Calculated properties

- Ba2PdAuAl4 intermetallic (space group Amm2, #38): r2SCAN meta-GGA interband ε2 (3 eV) 9.1, interband ε2 (5 eV) 5.3
- Li2La2Ge3 (lithium lanthanum germanide) (space group Cmcm, #63): r2SCAN meta-GGA volume 21.8 Å³ per atom [experimental value: volume 21.55 Å³/atom (200 K, diffraction)]
- Ba2Y2LiAg3 (space group I4mm), -1% uniaxial strain along [001]: r2SCAN meta-GGA lowest optical phonon at the zone centre (negative if imaginary) 46.12 cm⁻¹
- AgInO(SO4) (space group C2/c), (100) surface, ending in O over O and AgInOS, from the bulk band edges: r2SCAN meta-GGA surface ionization energy 6.32 eV
- Pd2CuAg2 (space group C2/c): r2SCAN meta-GGA unscreened plasma energy of free electrons 5.57 eV, least unscreened plasma energy over polarisations 5.39 eV, plasmonic quality −ε1/ε2 at 633 nm 0.34, sunlight absorbed by an opaque piece 36 %, daylight through a 10 nm film 27 %, width of hyperbolic range 0.00 eV
- NiCoF4 (nickel cobalt fluoride) (space group Cmmm, #65): r2SCAN+U net magnetic moment 0.17 μB per atom
- Ba4Nb2TeO12 (space group R3m, #160), at 300 kelvin: r2SCAN meta-GGA median free path (heat carriers) 24 nm, median speed (heat carriers) 2.7 km/s, median lifetime (heat carriers) 6.9 ps
- ZrFe2SiP (space group I4mm, #107): r2SCAN meta-GGA (remark: metallic, and in good metals electrons carry most of the heat) bulk over shear modulus 1.21, longitudinal sound speed 6.74 km/s, transverse sound speed 4.23 km/s, mean sound speed 4.66 km/s, Debye temperature 588 K, minimum lattice thermal conductivity 1.5 W/(m K)
- CoIr6Ga5 intermetallic (space group Immm, #71): r2SCAN meta-GGA plasma frequency 4.02 eV, rms Fermi velocity 7.62 ×10⁵ m/s, resistivity times mean free path 24.9 ×10⁻¹⁶ Ω m², lowest plasma frequency 3.71 eV, highest plasma frequency 4.22 eV, resistivity times mean free path along best axis 23.2 ×10⁻¹⁶ Ω m²
- Ca3Al2As4 (calcium aluminum arsenide) (space group C2/c, #15): DFT (PBEsol) binding energy of a hydrogen-like donor 72.7 meV, orbital radius of a hydrogen-like donor 5.2 Å, static permittivity that screens a point charge 19.0
- Ti4InGa5 (space group P4/m): r2SCAN meta-GGA unscreened plasma energy of free electrons 3.31 eV, least unscreened plasma energy over polarisations 2.77 eV, lowest plasmon 15.44 eV, sunlight absorbed by an opaque piece 46 %, daylight through a 10 nm film 23 %, width of hyperbolic range 0.00 eV
- MgNi2In2 (space group P21/m): r2SCAN meta-GGA electrons per atom (filled shells, Ni 3d) 9.0, band centre from the Fermi level (filled shells, Ni 3d) -1.53 eV, electrons per atom (filled shells, In 5s) 1.2, band centre from the Fermi level (filled shells, In 5s) -5.98 eV, electrons per atom (filled shells, In 5p) 2.5, band centre from the Fermi level (filled shells, In 5p) -3.23 eV
- LiBeP (space group P4/nmm), Al on Be's site, in the growth that favours it most: r2SCAN with HSE06 band edges formation energy with Fermi level at valence band top (charge +1) 0.08 eV, formation energy with Fermi level at valence band top (charge 0) 1.83 eV
- EuC6 (europium carbide) (space group P63/mmc, #194): r2SCAN meta-GGA volume 11.0 Å³ per atom
- ScRe2 intermetallic (space group Fd-3m, #227): the Boltzmann equation for a metal (r2SCAN, scaled by Ziman's formula, with PBEsol's spin-orbit correction) phonon-limited resistivity at 77 K by Ziman's formula in r2SCAN, with any correction for spin-orbit coupling 2.53 μΩ cm
- Ti2Rh2Au intermetallic (space group P4/mbm, #127): r2SCAN meta-GGA electrons per atom (filled shells, Ti 3d) 2.8, band centre from the Fermi level (filled shells, Ti 3d) -2.33 eV, electrons per atom (filled shells, Rh 4d) 8.3, band centre from the Fermi level (filled shells, Rh 4d) -3.08 eV, electrons per atom (filled shells, Au 5d) 9.6, band centre from the Fermi level (filled shells, Au 5d) -4.74 eV